Simulation summary

formula  symmetry  system  theory  remark  volume [Å³/atom]  expt.
CuAlSiTe<sub>4</sub>  No. 82  -1% biaxial strain in the (001) plane  r2SCAN  -  29.5  -
intermetallic Cu<sub>2</sub>In  No. 63  -  r2SCAN  -  15.0  -
LaInTe<sub>2</sub> (lanthanum indium telluride)  No. 38  -  r2SCAN+rVV10  -  31.0  -
CuNiPtO4  Imma  -  r2SCAN+U  -  10.9  -
BaSn2Te3  P-3m1  +2.4% uniaxial strain along [0001]  r2SCAN  -  36.5  -
Hf2TaVCr8  P-4m2  -  r2SCAN  -  13.8  -
KTi2Se4  P2/m  -  r2SCAN+rVV10  -  25.9  -
BeAl<sub>2</sub>SiP<sub>4</sub>  No. 82  -  HSE06  -  18.5  -
intermetallic PdZn  No. 198  -  PBEsol  -  14.1  PdZn (P4/mmm): volume 14.06 Å³/atom (diffraction)
Ti3Nb2Mn5  R-3m  no spin  r2SCAN  -  13.7  -
Ca<sub>3</sub>Nd<sub>2</sub>UN<sub>6</sub> (calcium neodymium uranium nitride)  No. 12  -  r2SCAN  -  15.7  -
MgGe(BO<sub>3</sub>)<sub>2</sub>  No. 148  -  HSE06  -  8.7  -
Ga3Al2Bi4Sb  P1  -  r2SCAN  -  31.5  -
Ag2CoSnS4  I-4  +0.5% biaxial strain in the (001) plane  HSE06  -  23.1  -
calcite CaCO3  R-3c  -  vdW-DF2  -  12.8  volume 12.24 Å³/atom (diffraction)
LuGaO<sub>3</sub> (lutetium gallium oxide)  No. 194  -  r2SCAN  -  11.9  -
Sn<sub>4</sub>Se<sub>3</sub>S<sub>2</sub>  No. 12  -  r2SCAN+rVV10  -  26.4  -
intermetallic Pt<sub>5</sub>Au  No. 123  -  SG4  -  15.3  -
intermetallic SrCa<sub>2</sub>Al<sub>9</sub>  No. 166  -  r2SCAN  -  20.8  -
α-SnO  -  -  PBE+D3  -  17.5  volume 18.13 Å³/atom (296 K, diffraction)
FePtSi (iron platinum silicide)  No. 194  -  HSE06  doubtful  13.8  -
VTiCN  No. 129  -  r2SCAN  -  9.3  -
Sn<sub>3</sub>Ge<sub>2</sub>Si<sub>7</sub>  No. 156  -2% biaxial strain in the (11-20) plane  PBEsol  -  23.2  -
intermetallic HfNi<sub>4</sub>Cu  No. 216  -  r2SCAN+SOC  -  12.2  -
ScB<sub>12</sub> (scandium boride)  No. 225  at 1.5 GPa  MACE-MPA-0 (machine-learned potential)  -  7.8  ScB12 (Fm-3m) at ambient pressure: volume 7.80 Å³/atom (diffraction)
Al<sub>4</sub>Ge (aluminum germanide)  No. 87  -  TPSS  -  16.6  -
EuTe (europium telluride)  No. 221  -  r2SCAN+rVV10  -  31.2  EuTe (Fm-3m): volume 35.68 Å³/atom (diffraction)
KV<sub>10</sub>S<sub>16</sub> (potassium vanadium sulfide)  No. 13  -  r2SCAN  -  18.8  KV10S16 (P2): volume 17.41 Å³/atom (diffraction)
Sr<sub>2</sub>PdPuO<sub>6</sub> (strontium palladium plutonium oxide)  No. 148  -  r2SCAN  -  13.9  -
ordered HgSe<sub>0.25</sub>S<sub>0.75</sub>  No. 215  -  Stillinger-Weber (force field)  -  25.8  -
CsBaAs (cesium barium arsenide)  No. 62  -  r2SCAN+rVV10  -  40.3  -
Zr<sub>2</sub>Ni<sub>2</sub>Si (zirconium nickel silicide)  No. 71  -  PBEsol  -  15.1  -